Computed values

cesium thulium zinc telluride (CsTmZnTe3) (space group #63) / PBE0 / unit cell dimension a 4.390 Å / unit cell dimension b 17.192 Å / c-axis length 11.593 Å; vs measured: a = 4.347, b = 16.712, c = 11.516 Å (153 K, diffraction, on the paper's own axes)
hafnium tantalum niobium carbide (Hf3TaNb2C6) (space group #12) / HSE06 (remark: doubtful: it includes the strain energy of another functional's geometry) / heat of formation -0.9 eV/atom
V2IrPt5 intermetallic (space group #38) / r²SCAN / total spin moment (SOC included) 0.75 μB per formula unit
Mg2PN3 (space group #36), point defect Co_Mg, on 1 of 12 sublattice sites / PBEsol+DMFT / maximum dynamically screened moment of a d shell in the paramagnetic state 2.815 Bohr magnetons / max. instantaneous d moment 2.852 Bohr magnetons
SrPd3Al2 intermetallic (space group #63) / r²SCAN / imaginary part of the interband dielectric function at 3 eV 7.0 / imaginary part of the interband dielectric function at 5 eV 4.7
Sr2MnO3Br (space group P4/nmm) / r2SCAN+U+rVV10 / net spin moment 0.6 Bohr magnetons per atom
Ag2SnSiTe4 (space group Fmm2) / r2SCAN+rVV10 and r2SCAN / stiffness coefficient c44 11.4 GPa / stiffness coefficient c55 10.0 GPa / stiffness coefficient c66 9.7 GPa
a-Se-Ge-Ga (36 at.% Ge and 9 at.% Ga, balance Se) / r²SCAN (remark: a learned potential made the glass) / static dielectric constant 17.4
Fe2Y2B2C (space group #12) / r²SCAN / V/N 13 Å^3/atom
Cs2SCl4Br2 (space group I4/mmm), (100) surface, 11.1 Å film / r2SCAN+D3(BJ)+SOC / valence band maximum below the vacuum level 6.6 eV
4H-SiC, substitutional Mg impurity at the Si site next to a substitutional vanadium impurity at the Si site / HSE06 / (+1/0) thermodynamic transition level above the valence band edge 0.34 eV / (+1/0) thermodynamic transition level below the conduction band edge 2.80 eV / (0/-1) thermodynamic transition level above the valence band edge 0.71 eV / (0/-1) thermodynamic transition level below the conduction band edge 2.43 eV / (-1/-2) thermodynamic transition level above the valence band edge 2.04 eV / (-1/-2) thermodynamic transition level below the conduction band edge 1.10 eV
bismuth tin selenide (Bi2Sn4Se7) (space group #12), CB electrons / HSE06 with spin–orbit coupling / maximum S²σ/τ at room temperature for abs(S) ≥ 100 μV/K 20 ×10¹⁰ W/(m K² s)
Ag2PbMgCl6 (space group R3) / r2SCAN+rVV10 / 4d orbital population per Ag atom (occupied states) 9.9 / band center ε_4d − E_VBM of occupied Ag states -1.76 eV / 6s orbital population per Pb atom (occupied states) 2.0 / band center ε_6s − E_VBM of occupied Pb states -6.63 eV / 6p orbital population per Pb atom (occupied states) 1.2 / 3p orbital population per Cl atom (occupied states) 5.6
barium tungsten oxide (BaW2O6) (space group #12), T/K = 300 / r2SCAN+U / 50% thermal conductivity accumulation frequency at 100 nm grain size 59 1/cm / 90% thermal conductivity accumulation frequency at 100 nm grain size 265 1/cm
Mo4La3O16F (space group #2), point defect Mo_La, lattice site 2i, frac. coords [0.28, 0.66, 0.11] / r2SCAN with HSE06 band edges / (+3/+2) thermodynamic transition level above the valence band edge 2.37 eV / (+3/+2) thermodynamic transition level below the conduction band edge 2.72 eV / (+2/+1) thermodynamic transition level above the valence band edge 2.69 eV / (+2/+1) thermodynamic transition level below the conduction band edge 2.40 eV / (+1/0) thermodynamic transition level above the valence band edge 3.15 eV / (+1/0) thermodynamic transition level below the conduction band edge 1.94 eV
cerium uranium oxide (CeUO4) (space group #166) / r2SCAN+U / electron effective mass in the ab plane 2.7 m_e / electron effective mass along c 3.9 m_e